DFT results

[r2SCAN+U] TiAlCa2O5 in Cc: Curie temperature = 27 K, mean field temperature = 55 K, Curie Weiss temperature = 55 K, magnon bandwidth = 54 meV, spin wave stiffness = 26 meV Å², exchange stiffness = 0.09 pJ/m
[GGA-PBEsol] Bi2RbCsS4 in C2, +3.6% [100]/[010] shear strain: lowest optical phonon at the zone centre (negative if imaginary) = 33.77 cm⁻¹
[r2SCAN+U+rVV10] delafossite CuGaO2 in R-3m: computed band gap = 1.63 eV; vs observed: band gap = 2.55 eV (powder, optical absorption)
[GGA-PBEsol] Cd4Hg2STe5 in P3m1, -2% biaxial strain in the (0001) plane: computed band gap = 0.00 eV
[r²SCAN] Pd2Sr3O6 in C2/c: rms displacement along one axis at 298 K (Sr) = 0.079 Å, rms displacement along one axis at 298 K (Pd) = 0.063 Å, rms displacement along one axis at 298 K (O) = 0.084 Å
[r2SCAN+U+rVV10] NiBaCl5 in Immm: volume = 24.3 Å³ per atom
[r2SCAN+rVV10] Sr3KBr7 in C2/m: electron density of states mass = 0.38 m_e, effective density of conduction states at 300 K = 5.9e+18 per cm³, distance to the next conduction band = 1.04 eV, hole mass = 2.6 m_e, hole density of states mass = 4.3 m_e, effective density of valence states at 300 K = 2.2e+20 per cm³
[an optimally tuned hybrid (PBE-based)] ZnMgO2 in Pmc21: tuned share of exact exchange at short range = 30.7 %, spread of the Wannier function that it's tuned on = 0.89 Å²
[r²SCAN] Pb8Te in I4/mmm: reflectance (450 nm) = 71 %, reflectance (550 nm) = 67 %, reflectance (633 nm) = 69 %, reflectance (650 nm) = 70 %
[r2SCAN+rVV10 shifted to the HSE06 gap] PaAc2Cs2S6 in C2/m: computed onset above band gap = 0.05 eV, onset of direct absorption at 10 per μm = 4.73 eV, direct absorption at 589 nm = 0.00 per μm, efficiency of an ideal solar cell 0.5 μm thick by direct absorption = 13.2 %
[DFT-LDA] Al3Ga5TeSe7 in P3m1, (0001)-plane biaxial strain: -2.25% (remark: doubtful: the gap is so narrow that the bands may be inverted): electron effective mass = 0.55 electron masses
[GGA-PBEsol] Fe3Al5 in P4/mmm, neutral Fe vacancy (site 1 of 2), 32-atom cell (remark: doubtful): density of states within about 0.4 eV of the Fermi level = 0.803 states/eV per atom, net spin moment of the cell = 1.355 μB, largest spin moment on one atom = 0.183 μB